DFT results

KVMo2Se6 in P-62m
functional: HSE06
computed least direct gap: 1.42 eV

Cs2RuCl5F in I4mm
functional: HSE06
computed least direct gap: 2.06 eV

RbCuMgCl6 in C2
functional: HSE06
computed least direct gap: 1.53 eV
computed band gap with spin-orbit coupling: 1.37 eV

ordered Cd0.25Zn0.75O in P-43m
functional: HSE06
computed least direct gap: 1.91 eV
lab value: Cd0.25Zn0.75O (alloy, P63mc): band gap 2.46 eV (film, near-band-edge luminescence)

BeB2O4 in Pc
functional: HSE06
computed least direct gap: 9.94 eV
density: 3.18 g/cm³
energy above competing phases: 19 meV/atom

BaAl(BO3)F2 (BABF) in P-62c
functional: HSE06
computed least direct gap: 8.40 eV
computed band gap with spin-orbit coupling: 8.29 eV
lab value: optical gap 7.52 eV (UV absorption edge)

LiSi3As3 in Pnma
functional: HSE06
computed least direct gap: 2.05 eV

Li2SnSe2Cl2 in R-3m
functional: r2SCAN
computed least direct gap: 1.42 eV

C14H18N2O4S in P-1
functional: HSE06
computed least direct gap: 4.05 eV
computed band gap with spin-orbit coupling: 3.99 eV

lukechangite-(Ce) (Na3Ce2(CO3)4F)
functional: HSE06
computed least direct gap: 4.62 eV

Mg2Ga2Se5 in P-3m1
functional: HSE06
computed least direct gap: 1.38 eV

C27H20Br2O3 in P1
functional: HSE06
computed least direct gap: 3.65 eV
computed band gap with spin-orbit coupling: 3.64 eV

PdNb2O6 in C2/c
functional: HSE06
computed least direct gap: 2.79 eV
computed band gap with spin-orbit coupling: 2.61 eV

BaSr2O3 in P-3m1
functional: PBE0
computed least direct gap: 4.90 eV
density: 5.42 g/cm³
energy above competing phases: 20 meV/atom

Bi12GeO20 in I23
functional: optB86b-vdW
computed least direct gap: 2.73 eV

BaHgSiS4 in Ama2
functional: HSE06
computed least direct gap: 3.31 eV
computed band gap with spin-orbit coupling: 3.18 eV
computed least direct gap with spin-orbit coupling: 3.29 eV